DFT results

Compound & Space group & System & Theory & Remark & Result & experimental value \\
\hline
TiPtSSe$_{3}$ & Pm, No. 6 & (100)-plane biaxial strain: +1.5%, cell clamped out of plane & BEEF-vdW & - & computed minimum direct band gap 0.613 eV & - \\
Cs$_{3}$Mo$_{2}$O$_{6}$F$_{3}$ & P6$_{3}$/mmc, No. 194 & - & r2SCAN meta-GGA & - & wavenumber of the highest-lying longitudinal polar phonon 946 cm^-1 & - \\
Ta$_{2}$NbPt & P4/mmm, No. 123 & - & vdW-DF-cx & - & electronic DOS in a window of about ±0.2 eV centered on the Fermi energy 0.893 states/eV per atom; average electron speed at the Fermi level 3.574 10⁵ m/s & - \\
Y$_{2}$Ni$_{6}$B & Fm$\bar{3}$m, No. 225 & - & r2SCAN meta-GGA & - & E$_{f}$ -0.36 eV/atom & - \\
K3ErV2O8 & P-3m1 & - & r2SCAN meta-GGA & 4f levels left out & formation energy relative to the convex hull 0.0 meV per atom; density 3.79 g/cm^3 & - \\
ZrRu$_{3}$B & Pm$\bar{3}$m, No. 221 & - & SevenNet-l3i5 (machine-learned potential) & - & E$_{f}$ -0.50 eV/atom & - \\
Rh$_{2}$In & Pnma, No. 62 & - & r2SCAN meta-GGA & - & N(E$_{F}$) 0.93 per eV per atom & - \\
ordered Sn$_{0.75}$Si$_{0.25}$ & Pmma, No. 51 & - & r²SCAN+SOC & - & atomic volume 31.1 Å3/atom & - \\
B2 ZrRu & Pm$\bar{3}$m, No. 221 & - & DFT (PBEsol) & - & atomic volume 16.9 Å3/atom & volume 17.16 Å³/atom (diffraction) \\
LiNbFe$_{2}$SiP & P4/nmm, No. 129 & double counting: fixed, bands: r2scan, kelvin: 600 & r²SCAN+DMFT at 600 K with a fixed double counting & - & proportion of states on the magnetic ions at the poorer edge of the DMFT band gap, defined as 0 if the gap is absent or set by a broad band 0.00 % & - \\
Na$_{3}$BiPu$_{2}$Se$_{6}$ & C2/m, No. 12 & - & r²SCAN+rVV10 shifted to the HSE06 gap & - & n(0) 2.42; optical permittivity ε$_{opt}$ 5.85; real part of the complex refractive index at 589 nm 2.55; birefringence Δn at long wavelengths 0.189; birefringence (λ = 589 nm) 0.248; absorption threshold for vertical transitions at α = 1 μm⁻¹ 2.79 eV & - \\
Y$_{2}$Ga$_{2}$Te & R$\bar{3}$m, No. 166 & - & r2SCAN meta-GGA & - & main component V$_{zz}$ of the EFG tensor at Y 1.20 ×10²¹ V/m²; Y-site field-gradient asymmetry parameter 0.00; main component V$_{zz}$ of the EFG tensor at Ga -1.01 ×10²¹ V/m²; Ga-site field-gradient asymmetry parameter 0.00; magnitude of C$_{Q}$(Ga) 4.17 MHz; Ga NQR frequency ν$_{NQR}$ (highest line) 2.09 MHz & - \\